Simulation summary

| Crystal | Space group | System | Theory | Remark | Result | expt. |
|---|---|---|---|---|---|---|
| Mg7Si2Bi2 | Fd-3m | - | HSE06 hybrid DFT | without spin-orbit coupling | calculated band gap 0.30 eV | - |
| C14H4S12 | P-1 | - | rVV10 | - | calculated band gap 0.97 eV | - |
| TiS | P-6m2 | - | r2SCAN meta-GGA | - | lattice constant a 3.266 Å; lattice constant c 3.212 Å; density 4.474 g/cm³; mean distance to the nearest neighbour 2.477 Å; mean distance from Ti to its 6 nearest neighbours 2.477 Å | a = 3.287, c = 3.21 Å (powder); TiS (P63/mmc): density = 4.46 g/cm³ |
| 2H-WS2 | - | Bi on the S site | DD-RSH-CAM | - | zero phonon line (electron capture at charge 0) 1.32 eV; relaxation energy (electron capture at charge 0) 0.08 eV; emission width at 300 K (electron capture at charge 0) 0.15 eV | - |
| Bi5Ba4As2(210) | P2/m | - | r²SCAN+rVV10 | perhaps lowered by a distortion | surface energy 0.52 J/m² | - |
| Pd2InTe3 | P-3m1 | - | r²SCAN+rVV10 | - | unscreened plasma energy of free electrons 3.53 eV; least unscreened plasma energy over polarisations 3.04 eV; lowest plasmon 16.26 eV; plasmonic quality −ε1/ε2 at 633 nm 0.42; sunlight absorbed by an opaque piece 35 %; daylight through a 10 nm film 21 % | - |
| Ag4CdGe2S7 | Cc | interstitial Li | r²SCAN, against HSE06's band edges | - | defect's donor level, below the conduction-band bottom 0.06 eV; defect's acceptor level, above the valence-band top 1.82 eV; defect's deepest level, from the nearer band edge 0.06 eV | - |
| Co2O3F | Cmcm | - | r²SCAN+U | - | electrons per atom (filled shells, Co 3d) 7.0; band centre from the Fermi level (filled shells, Co 3d) -3.51 eV; electrons per atom (filled shells, O 2p) 4.9; band centre from the Fermi level (filled shells, O 2p) -3.54 eV; electrons per atom (filled shells, F 2p) 5.6; band centre from the Fermi level (filled shells, F 2p) -4.86 eV | - |
| La3ZrN4 | Cmmm | - | r2SCAN meta-GGA | - | plasma frequency 4.08 eV; rms Fermi velocity 7.45 ×10⁵ m/s; resistivity times mean free path 22.1 ×10⁻¹⁶ Ω m²; lowest plasma frequency 3.84 eV; highest plasma frequency 4.21 eV; resistivity times mean free path along best axis 21.3 ×10⁻¹⁶ Ω m² | - |
| LaCoB3O7 | Cmme | - | r²SCAN+U | - | energy above hull 0.0 meV/atom; density 5.13 g/cm³ | - |
| BSeCl | C2/m | - | r²SCAN+rVV10 | - | energy of formation -0.57 eV per atom | - |
| Ta2SrBa3O9 | P-3m1 | (10-10) biaxial strain, ε = +2.4% | HISS | - | lowest optical phonon at the zone centre (negative if imaginary) -87.03 cm⁻¹ | - |
| MgZnS2 | P-4m2 | (112) surface, ending in MgZnS2 over MgZnS2, from the bulk band edges | HSE06 hybrid DFT | - | surface ionization energy 6.99 eV | - |
| BaSr6Bi3Fe3O16 | I4mm | - | r²SCAN+U | - | energy of formation -2.27 eV per atom | - |
| Cs2RbAg2GaS4 | P21/c | - | r²SCAN+rVV10 | - | energy of formation -0.97 eV per atom | - |
| Mo2C | P-3m1 | - | HSE06 hybrid DFT | - | elastic constant C33 536.0 GPa; elastic constant C44 157.6 GPa; Poisson's ratio (Hill average) 0.262; longitudinal speed of sound in a polycrystal 7.623 km/s; transverse speed of sound in a polycrystal 4.332 km/s; elastic Debye temperature 622.1 K | Mo2C (Pbcn): Poisson's ratio = 0.264 (ultrasonic pulse-echo), longitudinal speed of sound = 6.906 km/s (polycrystal, ultrasonic pulse-echo), transverse speed of sound = 3.905 km/s (polycrystal, ultrasonic pulse-echo); MoC0.5 (alloy, β): Debye temperature = 492 K (calorimetric, computed per mole of metal atoms, not per mole of all atoms, low-temperature specific heat) |